[DFT-PBE] ZnTe [F-43m]: atomic volume = 29.5 Å3/atom; vs observed: volume 28.22 Å³/atom (diffraction)
[DFT-PBE] MgCu2-type Zn2Zr: density = 7.28 g cm⁻³, formation energy with respect to competing phases = -16 meV/atom, atomisation energy per atom = 3.11 eV per atom, DOS at EF = 0.62 per eV per atom; vs observed: density 7.16 g/cm³ (cubic)
[DFT-HSE06] CrFO [I4/m]: computed VBM–CBM gap = 3.66 eV
[r²SCAN+U] Lu2MnNiO6 [R3]: density = 8.47 g cm⁻³, formation energy with respect to competing phases = 67 meV/atom